At the r2SCAN+U level, V₂OF₄ (C2/c) (at a temperature of 300 K) shows a lattice thermal conductivity within one 100 nm grain (a) of 5.4 W/(m K), a lattice thermal conductivity within one 100 nm grain (b) of 5.3 W/(m K) and a lattice thermal conductivity within one 100 nm grain (c) of 7.3 W/(m K). According to HSE, Rb4NpO5 (I4) has a calculated least direct gap of 3.82 eV. At the r²SCAN level, Ba₂Pd₄SnAs₃ (P4̄m2) shows a unscreened plasma energy of free electrons of 3.95 eV, a least unscreened plasma energy over polarisations of 2.43 eV, a lowest plasmon of 12.40 eV, a plasmonic quality −ε1/ε2 at 633 nm of 0.68, a sunlight absorbed by an opaque piece of 43 % and a daylight through a 10 nm film of 55 %. According to r²SCAN, Sc₃Ag₂In₄ (C2/m) has an energy of formation of -0.40 eV per atom. At the GGA-PBEsol level, Na₂H₄InO₄F (P4/nmm) shows a volume of 12.5 Å³ per atom. According to EV93, MgCd₂Te₃ (Cc) (uniaxial strain ε = +0.5% along [010]) has a calculated band gap of 1.81 eV. At the HSE level, the Mg–Al complex (MgHf–AlHf) in ordered Hf₀.₅Zr₀.₅O₂ (Pc) (alloy in an ordered configuration) (remark: the host may rearrange around Al_Hf–Mg_Hf(-1)) shows a binding energy (positive if they attract) (Al_Hf(0) + Mg_Hf(-1) → Al_Hf–Mg_Hf(-1)) of 1.44 eV. According to r²SCAN, Mg8Ag6In (R-3) has an electrons per atom (filled shells, Ag 4d) of 9.9, a band centre from the Fermi level (filled shells, Ag 4d) of -5.38 eV, an electrons per atom (filled shells, In 5s) of 1.6, a band centre from the Fermi level (filled shells, In 5s) of -5.64 eV, an electrons per atom (filled shells, In 5p) of 3.1 and a band centre from the Fermi level (filled shells, In 5p) of -2.69 eV. According to r2SCAN+rVV10, Sc₃Bi₂Se (C2/m) has a mean interband ε2 from 800 to 2500 nm of 11. At the r²SCAN level, fluorite-type PbF₂ shows a shear modulus of 24.7 GPa, a Young's modulus of 66.9 GPa, a Poisson ratio of 0.36, a density of 7.84 g/cm³, a hydrostatic bulk modulus of 77.3 GPa and a universal anisotropy index of 0.03. Experimentally, it has a shear modulus of 22.7 GPa (β), a Young's modulus of 60.6 GPa (β), a Poisson's ratio of 0.333 (fluorite, 300 K, Hill average of single-crystal elastic constants, ultrasonic pulse), a density of 7.75 g/cm³ (cubic) and a bulk modulus of 64 GPa (neutron diffraction under pressure). At the r²SCAN level, CaIn5O8 (F-43m) shows a mean Bader basin volume (Ca) of 13.5 Å³, a mean Bader basin volume (In) of 13.5 Å³ and a mean Bader basin volume (O) of 14.8 Å³. At the vdW-DF-cx level, Pb₃Ag₂Zn₂P₄ (P3̄m1) (at the lattice parameters of Ca₃Ag₂Zn₂P₄) shows a density of states within about 0.4 eV of the Fermi level of 0.136 states/eV per atom. According to r2SCAN+rVV10, C₂₄H₂₆N₄O₁₄Zn (P1̄) has a mean Bader charge (N) of -0.20 e, a mean Bader charge (H) of 0.28 e, a mean Bader charge (Zn) of 1.44 e, a mean Bader charge (C) of 0.23 e and a mean Bader charge (O) of -0.96 e. At the HSE level, K5GaO4 (Pmmn) shows a calculated band gap of 3.45 eV. According to r²SCAN, K₄P₂O₇ (P6₃/mmc) has a hole mass (in the ab plane) of 2.5 m_e. According to r²SCAN, MoFeB (Pnma) has a largest spin moment within a sphere of 2.15 μB and a best other order less best altermagnet of -1.3 meV per magnetic atom.